Simulation summary

PBE predicts that Zr2TiAl4Si3 in No. 65 has an E_form of -0.52 eV/atom.
PBEsol gives beryllium telluride in No. 216 a cell volume per atom of 22.1 A^3/atom.
r²SCAN gives NbRh in No. 51 an E_form of -0.43 eV/atom.
r²SCAN gives Sn3O(PO4)F in No. 143 a mass density of 4.76 g/cc, a decomposition energy (negative if stable) of 140 meV per atom and a cohesive energy of 4.63 eV/atom.
PBE predicts that MgHgS2 in No. 115 (-1% biaxial strain parallel to (001)) has a CBM effective mass of 0.15 m₀.
GW (G₀W₀@PBE) predicts that GaBP2 in No. 156 (+3% biaxial strain parallel to (0001)) has a theoretical band-gap energy of 1.27 eV.
PBEsol+DMFT at 600 K, paramagnetic predicts that MgMnVTe3 in P-6c2 (double counting: following, kelvin: 600) has a charge gap of the paramagnetic DMFT solution of 0.6 eV, a maximum single-axis long-lived local moment of the paramagnetic phase from DMFT of 4.8 μB and a largest DMFT instantaneous on-site magnetic moment (z component) of 4.79 μB.
PBE gives ZB gallium arsenide (+1.5% biaxial strain parallel to (111)) a cell volume per atom of 24.3 A^3/atom. In the lab, unstrained GaAs (F-43m) shows a volume of 22.59 Å³/atom (diffraction).
r²SCAN gives Ta4CAs2N in No. 164 a magnetic moment per atom of 0.00 μB per atom.
PBEsol gives D022 titanium trialuminide (-0.8% uniaxial deformation along [001]) a density of states within about 0.2 eV of the Fermi energy of 0.442 states/eV per atom, an average Fermi velocity of 4.534 10⁵ m/s, an isotropically averaged Drude plasma energy of 4.238 eV, a free-carrier plasma energy in the ab plane of 4.359 eV, a c-axis Drude plasma frequency of 3.984 eV and a directionally averaged resistivity–mean free path product of 14.23 10⁻¹⁶ Ω m².
LDA predicts that AlInSe2 in No. 140 has an E_form of -0.21 eV/atom.
HSE06 gives AgBiTe2 in P3m1 a theoretical smallest direct gap of 1.10 eV. In the lab, AgBiTe2 (rocksalt (B1), Fm-3m) shows a band gap of 0.3 eV.
PBE gives Sc2Pt in No. 140 an E_form of -0.87 eV/atom.
r²SCAN gives Sm3TaO7 in No. 40 a high-frequency dielectric constant of 4.34, a minimum optical phonon frequency at q = 0 of 52 1/cm, a highest optical phonon frequency for q → 0 including the nonanalytic term of 859 1/cm and a mean polar phonon frequency of 139 1/cm.
r²SCAN gives CsIn5Te8 in No. 119 a mass density of 5.22 g/cc, a decomposition energy (negative if stable) of 1 meV per atom and a cohesive energy of 2.79 eV/atom.
r²SCAN gives iron vanadate in No. 30 a maximum atomic magnetic moment μ_max of 3.79 μB, a volume magnetization μ_0M of 0.00 T and an E(lowest non-FM order) − E(FM) of -105 meV per magnetic atom. When FeVO4 (P-1) is measured, the ordered moment is 4.51 μB (for Fe, the largest of three sites, along the ellipse's major axis, at 2 K, by neutron diffraction).
phonons alone in r2SCAN, at 300 K predicts that Sc3Be2Si2As in No. 187 has a mean free path of conduction electrons at 300 K with the r2SCAN meta-GGA of 14.1 nm.
LDA predicts that TaSiC2 in No. 115 has a theoretical band-gap energy of 0.00 eV.
an independent-particle absorption spectrum (r2SCAN, shifted to HSE06's gap) gives LiMg2TcN4 in No. 36 a Δn(589 nm) of 0.036, a refractive index at 589 nm of 2.57 and a theoretical blueshift of the optical absorption onset from the electronic band gap of 0.05 eV.
PBE+D3 predicts that Sn2S3Se in Cm has a theoretical band-gap energy of 0.98 eV.
r²SCAN gives Li6O2(O2) in C2/m a modulus of rigidity (G) of 58 GPa and a modulus of elasticity in tension of 139 GPa.
r²SCAN predicts that LaScS3 in Cmcm has a mass density of 4.17 g/cc, a decomposition energy (negative if stable) of 12 meV per atom and a cohesive energy of 5.75 eV/atom.
LAK gives KSbO2 in No. 166 a theoretical band-gap energy of 0.46 eV.
PBEsol gives ZnCdC2O6 in No. 148 a signed birefringence (n_ε − n_ω) of -0.255.